Simulation summary

Compound; Space group; System; expt.; Method; Remark; Result
BiSn₅Te₄; I4/mmm; -; -; r2SCAN+rVV10; -; "CIE L* 89; CIELAB red-green coordinate a* 3; b* -1; colour coordinate C* (CIELAB) 3"
C2/m Nb2Se(100) on I-42m Cu2CdSnTe4(101); -; -; -; r2SCAN+rVV10 with HSE06 band edges; this method failed a lab check: a barrier's change between two metals on one substrate; "n-type Schottky barrier height 0.173 eV; p-type Schottky barrier height 0.339 eV"
BaP₄O₁₁; P2₁/c; -; -; r2SCAN; -; me* 0.60 m0
LaZrNi₂As₂; P3̄m1; -; -; r2SCAN; -; frequency of the uppermost As NQR line 0.676 MHz
Bi2InO4F; I-4m2; -; -; r2SCAN; -; "mass density 8.03 g/cc; ΔE vs. competing phases 78 meV atom⁻¹; cohesive energy (E_coh) 4.03 eV/atom"
C6H7N3O3; P21/c; +1.6% biaxial strain in the (001) plane; -; optB88-vdW; -; hole effective mass (harmonic mean over directions) 5.357 m0
LaAsS₃(010) surface; Pna2₁; S-terminated, with 2 S beneath; -; r2SCAN; -; S surface-atom displacement along the outward normal, referenced to the slab center 0.30 Å
TiMnP; Pnma; -; -; r2SCAN; metallic, and in good metals electrons carry most of the heat; "bulk/shear modulus ratio 1.35; longitudinal wave speed cL 7.57 km/s; shear sound velocity 4.62 km/s; average sound speed v_avg 5.11 km/s; Debye temperature 648 K; κ_min 1.7 W m⁻¹ K⁻¹"
K₂TeS₃; Cc; -; K2TeS3 (P21/c): volume = 31.75 Å³/atom (293 K, diffraction); MACE-MPA-0 (machine-learned potential); -; average volume per atom 32.7 Å³ per atom
Y₅HfZn₆; Immm; -; -; r2SCAN; -; "normalized volume derivative of the magnetic moment, (V/M)(dM/dV) -0.43; bulk modulus of elasticity 72.6 GPa"
Sc3AgAl2; P4/mmm; -; -; r2SCAN; -; average volume per atom 19.6 Å³ per atom
Ag3SbTe3; R-3; -; -; HSE06; -; computed band gap 0.92 eV
Sn2AsTe; R-3m; -; -; LDA; -; compression modulus 61 GPa
full-Heusler NbNi₂Ga; -; -; -; PBEsol; -; average volume per atom 12.9 Å³ per atom
Mg₅NiO₆; C2/m; temp. 300 K; -; r2SCAN+U; -; "lattice thermal conductivity κL in the a direction 28 W m⁻¹ K⁻¹; κph ∥ b 26 W m⁻¹ K⁻¹; c-axis phonon thermal conductivity kph 27 W m⁻¹ K⁻¹"
hexagonal Zr₅Si₃(0001)/trigonal La₂O₂Se(0001) interface; -; -; -; r2SCAN+rVV10; -; "shortest interatomic distance across the interface 2.02 Å; interface dipole (ID) 1.51 eV"
YCuAl; P6̄2m; -; -; rev-vdW-DF2; -; average volume per atom 18.9 Å³ per atom
HfZrMoSe₆; P312; -; -; r2SCAN+rVV10; -; formation energy -1.16 eV/atom
FrHoCdSe₃; Cmcm; -; -; r2SCAN+rVV10; 4f levels left out; "E_above_hull 0.0 meV atom⁻¹; mass density 6.49 g/cc; formation energy with SOC -1.583 eV/atom"
Te₃P₄; R3̄m; -; -; rev-vdW-DF2; -; average volume per atom 22.6 Å³ per atom
Al₃BP₄; P4̄m2; -; -; DD-RSH-CAM; -; computed smallest valence-to-conduction band gap at the same k-point 1.866 eV
Ti(SO₃)₂; P2₁/c; -; -; r2SCAN+U; without LO-TO splitting; highest phonon wavenumber at q = 0 (without LO–TO splitting) 1051 cm⁻¹
CuInSiSe₄; I4̄; temp. 600 K; -; r2SCAN+rVV10; -; "phonon thermal conductivity in the a direction inside one 100 nm grain 1.3 W m⁻¹ K⁻¹; grain-interior phonon thermal conductivity parallel to b at 100 nm grain size 1.3 W m⁻¹ K⁻¹; lattice thermal conductivity along the c axis within a single 100 nm grain 1.8 W m⁻¹ K⁻¹"
Sr₂IrPt₃Ge₄; P4̄m2; -; -; r2SCAN; -; "shear modulus 45.2 GPa; tensile modulus 120 GPa; Poisson's ratio ν 0.33; mass density 10.7 g/cc; bulk modulus of elasticity 117 GPa; universal elastic anisotropy (AU) 0.51"
Tm₃O₄Cl; Cmcm; -; -; r2SCAN; -; energy offset between the first and second valence bands 0.00 eV
Pr2InGe2; P4/mbm; (210) surface; -; r2SCAN; -; specific surface energy 0.84 J m⁻²
SrCaMg₂; P4/mmm; -; -; r2SCAN; -; "real part of the dielectric constant at a wavelength of 633 nm -6.0; Im(ε) at 633 nm 10"
Cu₂As₂O₇; C2/m; -; -; r2SCAN+U; -; "minimum arsenic–oxygen bond distance d_min 1.66 Å; minimum copper–oxygen bond distance d_min 1.93 Å"
AgCdInS₃; Cm; -; -; HSE06; -; computed band gap 1.26 eV
In2SiSe3; P-1; -; -; r2SCAN+rVV10; -; "bulk/shear modulus ratio 1.93; longitudinal wave speed cL 2.53 km/s; shear sound velocity 1.40 km/s; average sound speed v_avg 1.56 km/s; Debye temperature 154 K; κ_min 0.32 W m⁻¹ K⁻¹"
SrMgZn2In2; P-3m1; -; -; r2SCAN; -; "400–700 nm absorption cross section per volume of a sphere in water in the small-particle limit 12 μm²/μm³; 700–1350 nm absorption cross section per volume of a sphere in water in the small-particle limit 4.6 μm²/μm³"
cubic CdS(111)A/trigonal Ge₂Sb₂Te₅(0001) interface; -; -; -; r2SCAN+rVV10; -; "work of separation 0.373 J m⁻²; shortest interatomic distance across the interface 3.14 Å; interface dipole (ID) 0.501 eV"